Hf3PtS7Te in R3m, no. 160 was studied in evGW0@r²SCAN, where its calculated energy gap equals 1.28 eV.
Within r2SCAN meta-GGA, magnesium tungstate (MgWO4) in I4_1/amd, no. 141 is found to have a calculated energy gap of 4.96 eV. Measurements on MgWO4 (P2/c) find an optical gap of 4.17 eV (at an unstated temperature, by ultraviolet–visible spectroscopy, on a sample made by solid-state reaction).
Pt2ScSr in R-3m, no. 166 was studied in r2SCAN meta-GGA, where its calculated energy gap equals 0.00 eV.
BrCuH3N in P2_1, no. 4 was studied in HSE06 hybrid DFT, where its calculated energy gap equals 2.89 eV.
Within HSE12s, CGaLuRu2 in Cmcm, no. 63 is found to have a calculated energy gap of 0.00 eV.
Within HSE06 hybrid DFT, Nb2Ru in I4/mmm, no. 139 is found to have a calculated energy gap of 0.00 eV.
Within HSE06 hybrid DFT, LiAlSi2O6·H2O in P1 is found to have a calculated energy gap of 6.84 eV.
Within HISS, Au4Pd2Sr in I4/mmm, no. 139 is found to have a calculated energy gap of 0.00 eV.
Within HSE06 hybrid DFT, zinc sulfide (ZnS) in P3m1, no. 156 ((10-10)-plane biaxial strain: -1%) is found to have a calculated energy gap of 3.44 eV. Experiment gives unstrained ZnS (phase not stated) a band gap of 3.6 eV (bulk).
Within r²SCAN+rVV10, C11H10N2 in P-1, no. 2 is found to have a calculated energy gap of 3.61 eV.
Ga4N4OZn in Imm2, no. 44 was studied in HSE06 hybrid DFT, where its calculated energy gap equals 1.71 eV.
Cs2AgVS4 in Fddd was studied in HSE06 hybrid DFT, where its calculated energy gap equals 2.41 eV.